Calculated properties

| Crystal | Space group | System | Functional | Remark | Result | measured |
|---|---|---|---|---|---|---|
| Zr$_5$Te$_4$ | I4/m, no. 87 | - | the RPA on formation and cohesion (on r2SCAN's orbitals) | - | cohesive energy by the RPA 5.24 eV per atom | - |
| Zn2GeS4 | I-4 | - | r2SCAN | - | computed least direct gap 2.40 eV | - |
| Cu$_2$AuF$_8$ | C2/m, no. 12 | - | HSE06 | - | sizes of the largest moments within atomic spheres (Cu) 0.52 μB | - |
| Ag$_2$GaAlS$_4$ | I-4, no. 82 | - | r2SCAN | - | electron Frohlich coupling 0.477; electron polaron binding 19 meV; electron polaron mass 0.24 m_e; hole Frohlich coupling 1.10; hole polaron binding 45 meV; mean longitudinal polar phonon 41 meV | - |
| Ga$_6$AlAsSb$_6$ | R3m, no. 160 | biaxially strained by +2% in the (0001) plane | r2SCAN | - | computed band gap 0.00 eV | - |
| CaMgIrGe$_2$ | I-4m2, no. 119 | - | r2SCAN | - | resistivity times mean free path along worst axis 23.1 ×10⁻¹⁶ Ω m² | - |
| Pd4Au3Zn | I4/mmm | - | r2SCAN | - | colour CIELAB (L*) 82; colour CIELAB (a*) 0.00; colour CIELAB (b*) 5; colour CIELAB (C*) 5 | - |
| HfNiSi$_2$ | P4/nmm, no. 129 | substitutional Zn on the Ni site (Zn$_{Ni}$), 1 out of 8 | SG4 | - | density of states within about 0.4 eV of the Fermi level 0.550 states/eV per atom | - |
| BaCaAg2As2 | P-3m1 | +2% biaxial strain in the (11-20) plane, other dimensions held | BEEF-vdW | - | lowest optical phonon at the zone centre (negative if imaginary) 39.03 cm⁻¹ | - |
| Ag$_3$AsSe$_3$ | R3c, no. 161 | - | r2SCAN | - | strongest Raman line 241 cm-1; strongest Raman line percent of area 44; strongest Raman line efficiency 7900 ×10⁻⁹ per cm per sr; total Raman efficiency 18000 ×10⁻⁹ per cm per sr; mean electronic permittivity 8.93 | - |
| hexagonal BeO(10-10)/rock-salt MgO(100) interface | - | - | r2SCAN+rVV10 with HSE06 band edges | - | valence offset (film less substrate) -1.16 eV; conduction offset (film less substrate) 1.74 eV | - |
| cubic antiperovskite Sr$_3$PN | - | CB electrons | HSE06 with spin–orbit coupling | - | highest power factor over relaxation time (with a coefficient of at least 100 microvolt per K, 900 K) 31 ×10¹⁰ W/(m K² s) | - |
| BaSrO2 | R-3m | Fe on Sr's site | r2SCAN with HSE06 band edges | - | transition level above valence band (+1/0) 2.56 eV; transition level below conduction band (+1/0) 1.44 eV | - |
| Eu2Si | Pnma | - | r2SCAN | - | plasma frequency 0.71 eV; rms Fermi velocity 1.60 ×10⁵ m/s; resistivity times mean free path 175 ×10⁻¹⁶ Ω m²; lowest plasma frequency 0.66 eV; highest plasma frequency 0.80 eV; resistivity times mean free path along best axis 160 ×10⁻¹⁶ Ω m² | - |
| LiCa$_2$C$_3$H | P4/mbm, no. 127 | - | r2SCAN | - | electron mass (in the ab plane) 1.3 m_e; electron mass (along c) 0.86 m_e | - |
| Al2GaB2P5 | Cm | +1.5% uniaxial strain along [010] | HSE06 | - | lowest optical phonon at the zone centre (negative if imaginary) 110.7 cm⁻¹ | - |
| CaPd$_2$Sn | R-3m, no. 166 | - | PBEsol | without LO-TO splitting | highest zone-center phonon frequency 228 cm⁻¹ | - |
| Y$_2$AuGa$_3$ | Cm, no. 8 | - | r2SCAN | - | nearest neighbours (Ga–Ga) 2.55 Å; nearest neighbours (Au–Ga) 2.58 Å; nearest neighbours (Y–Ga) 3.05 Å; nearest neighbours (Y–Au) 3.08 Å | - |
| Ce$_3$Y$_2$PuS$_6$ | C2/m, no. 12 | - | HSE06 | - | computed band gap 0.00 eV | - |
| SiSeS | P2$_1$/c, no. 14 | - | r2SCAN+rVV10 | - | rms displacement at 298 K (S, a) 0.156 Å; rms displacement at 298 K (S, b) 0.148 Å; rms displacement at 298 K (S, c) 0.148 Å | - |
| In$_4$P$_2$BiSb | P3m1, no. 156 | - | SOGGA | - | shear modulus (Hill average) 20.01 GPa; Young's modulus (Hill average) 52.97 GPa; elastic constant C11 80.76 GPa; elastic constant C12 38.33 GPa; elastic constant C13 28.70 GPa; elastic constant C33 98.18 GPa | - |
| TmPO4 | I41/amd | - | HSE06 | 4f levels left out | computed band gap 8.13 eV | - |
| NiAs-type BaO | P63/mmc | interstitial O | r2SCAN with HSE06 band edges | - | zero phonon line (electron capture at charge -1) 2.21 eV; relaxation energy (electron capture at charge -1) 1.44 eV; mean phonon energy (electron capture at charge -1) 47 meV; lower bound on the Huang Rhys factor (electron capture at charge -1) 30.6 | - |
| cesium thiocyanate | Pnma, no. 62 | - | HSE06+D3 | - | volume 25.6 Å³ per atom | volume = 26.31 Å³/atom (diffraction) |
| ScInSe$_2$ | R-3m, no. 166 | - | r2SCAN+rVV10 | - | rms displacement at 298 K (Sc, c) 0.107 Å; rms displacement at 298 K (Sc, perpendicular to c) 0.093 Å; rms displacement at 298 K (In, c) 0.270 Å; rms displacement at 298 K (In, perpendicular to c) 0.158 Å; rms displacement at 298 K (Se, c) 0.106 Å; rms displacement at 298 K (Se, perpendicular to c) 0.095 Å | - |
| Ir$_3$Ga | I4/mmm, no. 139 | - | r2SCAN | - | electrons per atom (filled shells, Ir 5d) 7.9; band centre from the Fermi level (filled shells, Ir 5d) -3.59 eV; electrons per atom (filled shells, Ga 4s) 1.2; band centre from the Fermi level (filled shells, Ga 4s) -8.16 eV; electrons per atom (filled shells, Ga 4p) 2.3; band centre from the Fermi level (filled shells, Ga 4p) -5.13 eV | - |
| HfNb$_2$Ge$_2$ | P4/mbm, no. 127 | - | r2SCAN | - | resistivity times mean free path along worst axis 39.1 ×10⁻¹⁶ Ω m² | - |
| Se$_{0.44}$Ge$_{0.31}$Te$_{0.25}$ glass | - | - | r2SCAN | a learned potential made the glass | static dielectric constant 13.728 | - |
| Sr$_5$Sb$_3$F | I4/mcm, no. 140 | (101) surface plane, terminated by half a layer of Sr, with Sb beneath, from the bulk band edges | HSE06 | - | surface ionization energy 2.29 eV | - |
| sodium yttrium orthosilicate | Pnma, no. 62 | temperature: 300 K | r2SCAN | - | lattice thermal conductivity 5.5 W/(m K); isotopically pure lattice thermal conductivity 5.5 W/(m K); lattice thermal conductivity in 100 nm grains 3.9 W/(m K); lattice thermal diffusivity 2.4 mm²/s; isochoric heat capacity 2.28 MJ/(m³ K); heat capacity weighted anharmonic linewidth percent of frequency 1.6 | - |
| SrBiO$_3$ | C2/m, no. 12 | - | r2SCAN | - | net magnetic moment 0.00 μB per atom | - |
| FeP$_2$TeO$_8$ | P-1, no. 2 | - | r2SCAN+U | - | elastic constant (C45) -4.5 GPa; elastic constant (C46) -3.0 GPa; elastic constant (C56) -1.5 GPa | - |